{"formula": "clinopyroxene CaFeSi₂O₆", "experiment": "bulk modulus = 118 GPa (single crystal, single-crystal X-ray P-V data to 9.97 GPa)", "xc": "B3LYP, Reuss's bound, as under hydrostatic pressure", "bulk modulus [GPa]": 86}
{"formula": "MnFeF5·2H2O", "sg": "Imma", "xc": "r²SCAN+U and HSE06", "highest polar longitudinal frequency [cm-1]": 3679}
{"formula": "NaSrBr₂Cl", "sg": "#63", "xc": "r²SCAN+rVV10", "energy above hull [meV/atom]": 24, "cohesive energy [eV/atom]": 3.79, "density [g/cm³]": 3.68}
{"formula": "Sb₂GaN₂As", "sg": "#156", "xc": "HSEsol", "volume [Å³/atom]": 18.2}
{"formula": "Y₃MgIn₂", "sg": "#65", "xc": "r²SCAN", "resistivity at 300 K (a) [μΩ cm]": 27, "resistivity at 300 K (b) [μΩ cm]": 60, "resistivity at 300 K (c) [μΩ cm]": 26}
{"formula": "RbNaZnO2", "sg": "C2/c", "xc": "r²SCAN", "electron effective mass [m_e]": 0.34}
{"formula": "LaYNi", "sg": "#11", "xc": "r²SCAN", "electrons per atom (filled shells, La 5d)": 2.6, "band centre from the Fermi level (filled shells, La 5d) [eV]": -1.54, "electrons per atom (filled shells, La 4f)": 0.2, "band centre from the Fermi level (filled shells, La 4f) [eV]": -1.39, "electrons per atom (filled shells, Y 4d)": 1.9, "band centre from the Fermi level (filled shells, Y 4d) [eV]": -1.47}
{"formula": "ZrNbMn₄", "sg": "#160", "xc": "r²SCAN", "magnetisation [T]": 0.57, "spin polarisation at Fermi level [%]": 26}
{"formula": "SrCuBi", "sg": "#194", "xc": "r²SCAN+rVV10", "rms displacement along one axis at 0 K (Sr) [Å]": 0.045, "rms displacement along one axis at 0 K (Cu) [Å]": 0.052, "rms displacement along one axis at 0 K (Bi) [Å]": 0.035}
{"formula": "Cs₂NaRuOF₅", "sg": "#107", "xc": "r²SCAN shifted to the HSE06 gap", "refractive index at long wavelengths": 1.65, "electronic permittivity": 2.71, "refractive index at 589 nm": 1.67, "birefringence at long wavelengths": 0.145, "birefringence at 589 nm": 0.164, "Abbe number": 41}
{"formula": "CsBiGeS₄", "sg": "#14", "experiment": "volume = 28.72 Å³/atom (153 K, diffraction)", "xc": "r²SCAN+rVV10", "volume [Å³/atom]": 28.3}
{"formula": "Pb₂H₂O₂ClBr", "sg": "#156", "xc": "GGA-PBEsol", "transverse speed of sound in a polycrystal [km/s]": 1.402, "elastic Debye temperature [K]": 176.6}